Computed values

| Formula | Symmetry | Functional | Result | measured |
|---|---|---|---|---|
| chromium heminitride (Cr2N) | P-31m | DFT (r2SCAN) | mean linear CTE at room temperature 9.1 ppm/°C; linear thermal expansivity α averaged over the range 300–1000 K 11.1 ppm/°C; direction-averaged linear thermal expansivity at room temperature from a full quasi-harmonic calculation 9.5 ppm/°C; thermal expansivity due to electrons 0.1 ppm/°C; mean Gruneisen coefficient γ(300 K) 1.42; isochoric temperature derivative of pressure at room temperature 4.6 MPa/K | linear thermal expansion coefficient 9.41 10⁻⁶/K (hexagonal) |
| SrSc2S4 | Pnma | DFT (r2SCAN) | mean linear CTE at room temperature 11.3 ppm/°C; linear thermal expansivity α averaged over the range 300–1000 K 12.0 ppm/°C; direction-averaged linear thermal expansivity at room temperature from a full quasi-harmonic calculation 11.8 ppm/°C; mean Gruneisen coefficient γ(300 K) 1.43; isochoric temperature derivative of pressure at room temperature 2.5 MPa/K; ΔVZP/V_static 0.55 % of volume | - |
| Mg2Si | Pnma | DFT (r2SCAN) | mean linear CTE at room temperature 18.5 ppm/°C; direction-averaged linear thermal expansivity at room temperature from a full quasi-harmonic calculation 20.0 ppm/°C; mean Gruneisen coefficient γ(300 K) 1.66; isochoric temperature derivative of pressure at room temperature 3.2 MPa/K; ΔVZP/V_static 0.85 % of volume; mean atomic volume Vat (T = 300 K) 19.93 A^3/atom | Mg2Si (Fm-3m): linear thermal expansion coefficient 11.5 10⁻⁶/K (300 K), Grüneisen parameter 1.17 (polycrystal, 295 K, macroscopic value from thermal expansion and calorimetry), volume 21.34 Å³/atom (diffraction) |
| D03 Ta3W | - | DFT (r2SCAN) | mean linear CTE at room temperature 6.0 ppm/°C; linear thermal expansivity α averaged over the range 300–1000 K 6.4 ppm/°C; direction-averaged linear thermal expansivity at room temperature from a full quasi-harmonic calculation 6.2 ppm/°C; thermal expansivity due to electrons 0.1 ppm/°C; mean Gruneisen coefficient γ(300 K) 1.74; isochoric temperature derivative of pressure at room temperature 4.1 MPa/K | - |
| D019 WCo3 | - | DFT (r2SCAN) | mean linear CTE at room temperature 8.7 ppm/°C; linear thermal expansivity α averaged over the range 300–1000 K 9.3 ppm/°C; direction-averaged linear thermal expansivity at room temperature from a full quasi-harmonic calculation 9.2 ppm/°C; mean Gruneisen coefficient γ(300 K) 1.91; isochoric temperature derivative of pressure at room temperature 6.4 MPa/K; ΔVZP/V_static 0.44 % of volume | - |
| 3R beta-cuprous thiocyanate | R3m | DFT (r2SCAN) | mean linear CTE at room temperature 13.6 ppm/°C; direction-averaged linear thermal expansivity at room temperature from a full quasi-harmonic calculation 14.8 ppm/°C; mean Gruneisen coefficient γ(300 K) 0.94; isochoric temperature derivative of pressure at room temperature 1.8 MPa/K; ΔVZP/V_static 0.72 % of volume; mean atomic volume Vat (T = 300 K) 17.22 A^3/atom | CuSCN (Pbca): volume 16.53 Å³/atom (diffraction) |